Computed values

BEEF-vdW predicts that Mg3CdO4 (Cmmm) (remark: without LO-TO splitting) has an ω_max(Γ) of 557 cm-1. hybrid DFT (HSE06) gives V3ZrC4 (Pmmm, no. 47) (remark: without LO-TO splitting) an ω_max(Γ) of 804 cm-1. DFT (r2SCAN) predicts that ilmenite-type TiMgO3 (uniaxial [0001] strain of -1.5%) (remark: without LO-TO splitting) has an ω_max(Γ) of 718 cm-1. Measurements on unstrained TiMgO3 (R-3) find a highest zone-centre phonon of 714 cm⁻¹ (powder, 293 K, Raman spectroscopy). DFT (r2SCAN) predicts that WMoTi2Ge4Si4 (C222, no. 21) (remark: without LO-TO splitting) has an ω_max(Γ) of 398 cm-1. DFT (r2SCAN) predicts that Ti4TaRh3 (P4/mmm) (remark: without LO-TO splitting) has an ω_max(Γ) of 288 cm-1. DFT (r2SCAN) gives Cr2BaK2O8 (R-3m, no. 166) (remark: without LO-TO splitting) an ω_max(Γ) of 945 cm-1. PBEsol+D3(BJ) gives LaFBr2 (P63/mmc, no. 194) (uniaxial [11-20] strain of +1.5%) (remark: doubtful: it relaxed to a cell whose proportions differ from the given one's by over 8%; without LO-TO splitting) an ω_max(Γ) of 342 cm-1. DFT (PBEsol) predicts that Ga2PN (P-4m2, no. 115) (remark: without LO-TO splitting) has an ω_max(Γ) of 493 cm-1. DFT (PBEsol) gives AlAuS2 (P2/c, no. 13) (+2.25% uniaxial deformation along [001], cell otherwise fixed) (remark: without LO-TO splitting) an ω_max(Γ) of 431 cm-1. MACE-MPA-0 (machine-learned potential) gives VTa2SiC4 (P3m1, no. 156) (remark: without LO-TO splitting) an ω_max(Γ) of 598 cm-1. DFT (PBEsol) predicts that CoTaSc (P4/nbm, no. 125) (remark: without LO-TO splitting) has an ω_max(Γ) of 274 cm-1. PET-OMat-S (machine-learned potential) predicts that Ge3Si11 (R3m, no. 160) (uniaxial [1-100] strain of +0.8%) (remark: without LO-TO splitting) has an ω_max(Γ) of 489 cm-1. EAM (force field) gives Au3Ag5 (P4/mmm, no. 123) (remark: without LO-TO splitting) an ω_max(Γ) of 166 cm-1. r²SCAN+U gives MnHfTaO6 (P42nm) (remark: has imaginary modes; without LO-TO splitting) an ω_max(Γ) of 812 cm-1. DFT (r2SCAN) predicts that orthorhombic W3Y2O12 (remark: without LO-TO splitting) has an ω_max(Γ) of 1019 cm-1. r²SCAN+U gives MoBaOF4 (Pbcm, no. 57) (remark: without LO-TO splitting) an ω_max(Γ) of 688 cm-1. DFT (r2SCAN) gives Pd2YBa3O9 (P63/mmc, no. 194) (remark: without LO-TO splitting) an ω_max(Γ) of 762 cm-1. DFT-LDA predicts that Hg5S2Te3 (I-4m2) (remark: without LO-TO splitting) has an ω_max(Γ) of 237 cm-1. DFT (r2SCAN) predicts that Ti3La4O12 (R-3, no. 148) (+2.25% (0001) biaxial strain) (remark: without LO-TO splitting) has an ω_max(Γ) of 720 cm-1. DFT (r2SCAN) predicts that FeMn2Ti3 (P4/mmm, no. 123) (-1.5% (001) biaxial strain) (remark: doubtful; without LO-TO splitting) has an ω_max(Γ) of 317 cm-1. PET-OMat-S (machine-learned potential) predicts that Zn3BeS4 (I-42m, no. 121) (remark: without LO-TO splitting) has an ω_max(Γ) of 505 cm-1. DFT (r2SCAN) predicts that OsCa2O6 (P42/mnm, no. 136) (remark: without LO-TO splitting) has an ω_max(Γ) of 847 cm-1. DFT (PBEsol) gives Zn2HgSeTe2 (Imm2, no. 44) (uniaxial [010] strain of +1%) (remark: without LO-TO splitting) an ω_max(Γ) of 192 cm-1. DFT (PBEsol) gives antiperovskite Ca3NSb (at p = 1.5 GPa) (remark: without LO-TO splitting) an ω_max(Γ) of 332 cm-1.